Computed values

compound & symmetry & system & theory & result & experiment \\
\hline
InMnVBr₆ & P312 & - & PBEsol & density of states within about 0.2 eV of the Fermi energy 0.631 states/eV per atom; spin polarisation near the Fermi level 99.97 %; Hill shear modulus 8.94 GPa; E_VRH 22.93 GPa; elastic stiffness coefficient c11 42.78 GPa; elastic stiffness coefficient c12 18.11 GPa & - \\
La₄PSe₃ & I4/mmm & (001) in-plane biaxial strain of +2.25% & r2SCAN+D3(BJ)-ATM & density of states within about 0.2 eV of the Fermi energy 0.513 states/eV per atom & - \\
Co₂FeSi & Fm3̄m & - & PBEsol+SOC & density of states within about 0.2 eV of the Fermi energy 1.126 states/eV per atom; largest single-site spin moment (m_max) 2.727 Bohr magnetons; largest magnitude of the atomic orbital moment μ_L 0.067 Bohr magnetons & ordered moment 2.6 μB (L2_1 full Heusler, for Fe, 300 K, XMCD at L2) \\
V₂B₃ & Cmcm & +2% (001) biaxial strain, out-of-plane dimension fixed & HSE06 & density of states within about 0.2 eV of the Fermi energy 0.309 states/eV per atom; elastic strain energy 15.15 meV atom⁻¹; ⟨σ_∥⟩ (tension positive) 14.32 GPa & - \\
CuAl₃ & Pm3̄m & - & LDA & density of states within about 0.2 eV of the Fermi energy 0.354 states/eV per atom; mean magnitude of the group velocity on the Fermi surface 12.50 10⁵ m/s & - \\
K₂NaZnF₆(110) surface & Fm3̄m & 11.7 Å thin film & LDA & density of states within about 0.2 eV of the Fermi energy 0.729 states/eV per atom & - \\
GdPd₂Si₂ & I4/mmm & -3% uniaxial strain parallel to [001] & optPBE-vdW & density of states within about 0.2 eV of the Fermi energy 0.527 states/eV per atom; spin polarisation near the Fermi level -17.46 %; largest single-site spin moment (m_max) 6.772 Bohr magnetons; elastic strain energy 4.982 meV atom⁻¹; uniaxial stress (tension positive) -3.059 GPa & - \\
WCo₅ & Cmmm & - & r2SCAN & density of states within about 0.2 eV of the Fermi energy 0.836 states/eV per atom; spin polarisation near the Fermi level -55.50 %; largest single-site spin moment (m_max) 1.560 Bohr magnetons & - \\
Y₂PtAu & Fm3̄m & - & PBEsol & density of states within about 0.2 eV of the Fermi energy 0.667 states/eV per atom; mean magnitude of the group velocity on the Fermi surface 5.735 10⁵ m/s; Hill shear modulus 35.00 GPa; E_VRH 94.88 GPa; elastic stiffness coefficient c11 151.8 GPa; elastic stiffness coefficient c12 88.23 GPa & - \\
V₂CuGa & P4/mmm & - & LDA (VWN) & density of states within about 0.2 eV of the Fermi energy 0.918 states/eV per atom; mean magnitude of the group velocity on the Fermi surface 3.049 10⁵ m/s & - \\
ScPdAg & I4mm & - & r2SCAN+rVV10 & density of states within about 0.2 eV of the Fermi energy 0.579 states/eV per atom; mean magnitude of the group velocity on the Fermi surface 4.360 10⁵ m/s & - \\
NiAuAg₃In & P6̄m2 & - & LAK & density of states within about 0.2 eV of the Fermi energy 0.379 states/eV per atom & - \\
RhIr₂ & I4/mmm & - & HSE06 & density of states within about 0.2 eV of the Fermi energy 0.735 states/eV per atom; mean magnitude of the group velocity on the Fermi surface 7.652 10⁵ m/s & - \\
Fe₂Ir₂Pd₃ & R3m & with the lattice vectors of Fe₂Co₂Pd₃ & HSE06 & density of states within about 0.2 eV of the Fermi energy 0.454 states/eV per atom; spin polarisation near the Fermi level -31.50 %; largest single-site spin moment (m_max) 3.459 Bohr magnetons & - \\
ordered Hf₀.₈Zr₀.₂ & I4/m & - & rev-vdW-DF2 & density of states within about 0.2 eV of the Fermi energy 1.457 states/eV per atom & - \\
IrNiCuAl & F4̄3m & - & HISS & density of states within about 0.2 eV of the Fermi energy 0.288 states/eV per atom; mean magnitude of the group velocity on the Fermi surface 7.083 10⁵ m/s; Hill shear modulus 79.77 GPa; E_VRH 213.3 GPa; elastic stiffness coefficient c11 270.4 GPa; elastic stiffness coefficient c12 192.6 GPa & - \\